Simulation summary

ZrWSnS6 (P3m1)
functional: DFT-LDA
computed bandgap energy: 0.00 eV

PuGa2 (P6/mmm), +2.25% biaxial strain in the (11-20) plane, other dimensions held
functional: WC
computed bandgap energy: 0.00 eV

MgYPdAu (F-43m), (110) surface, 11.9 Å film
functional: rMS-RPBEl
computed bandgap energy: 0.00 eV

CaYCu2Ga (Imm2)
functional: GGA-PBEsol
computed bandgap energy: 0.00 eV

Ba2PdPt3Sb4 (P-4m2)
functional: HSE06 hybrid DFT
computed bandgap energy: 0.00 eV

Li (lithium metal) (Im-3m), ε_[001] = -2.4%, uniaxial
functional: HSE06 hybrid DFT
computed bandgap energy: 0.00 eV
experiment: unstrained Li (bcc, Im-3m): band gap = 0 eV (a metal, no gap)

Fe2NiPtGe8 (Immm), in the Fe2CoNiGe8 lattice
functional: HSE06 hybrid DFT
computed bandgap energy: 0.00 eV

C2H2N6O4 (P2_1/c), pressurized to 3 GPa
functional: HSE06+D3(BJ)
computed bandgap energy: 4.76 eV

Ba4Bi2Cd2O10(O2) (Amm2)
functional: r²SCAN+rVV10
computed bandgap energy: 0.00 eV

ordered Hg0.25Zn0.75S (Pmn2_1)
functional: HSE06 hybrid DFT
computed bandgap energy: 2.41 eV

Ti2P3 (P6_3/mmc)
functional: r2SCAN meta-GGA
computed bandgap energy: 0.00 eV

BeCdSnO4 (P-42c)
functional: PBE0
computed bandgap energy: 3.39 eV

CsZnGaAs2 (C2/m)
functional: r²SCAN+rVV10
computed bandgap energy: 0.58 eV

CsH2F3 (P2_12_12_1)
functional: HSE06 hybrid DFT
computed bandgap energy: 9.26 eV

CaLaGa3S7 (P2_1)
functional: HSE06 hybrid DFT
computed bandgap energy: 3.33 eV

3R-silver gallium oxide, shear strain of +4.5% between the [11-20] and [0001] directions
functional: GGA-PBEsol
computed bandgap energy: 0.63 eV
experiment: unstrained AgGaO2 (R-3m): optical gap = 2.4 eV (powder, optical onset)